First-principles data

r2SCAN+rVV10 run on Sr₂OI₂ (Ibam) finished: volume = 31.4 Å³ per atom [experiment: volume 31.09 Å³/atom (173 K, diffraction)]
r²SCAN run on La-Pd-Au compound La₅Pd₅Au₂ (C2/m) finished: volume = 24.7 Å³ per atom
revPBE run on α-Li2IrO3 (C2/m) finished: volume = 9.5 Å³ per atom
HSE06 run on La2MgTiO6 (P21/c) finished: volume = 12.2 Å³ per atom [experiment: volume 12.10 Å³/atom (diffraction)]
r2SCAN+U+rVV10 run on lead manganese iodide Pb₂MnI₆ (P3̄1m) finished: volume = 40.1 Å³ per atom
BEEF-vdW run on V-W-Pd compound VW₂Pd₁₂ (I4/m) finished: volume = 15.3 Å³ per atom
r2SCAN+U run on copper scandium oxide Cu₃ScO₆ (Cmmm) finished: volume = 10.2 Å³ per atom
r²SCAN run on La-Rh-Au-Cd compound La₂RhAuCd₄ (Amm2) finished: volume = 23.6 Å³ per atom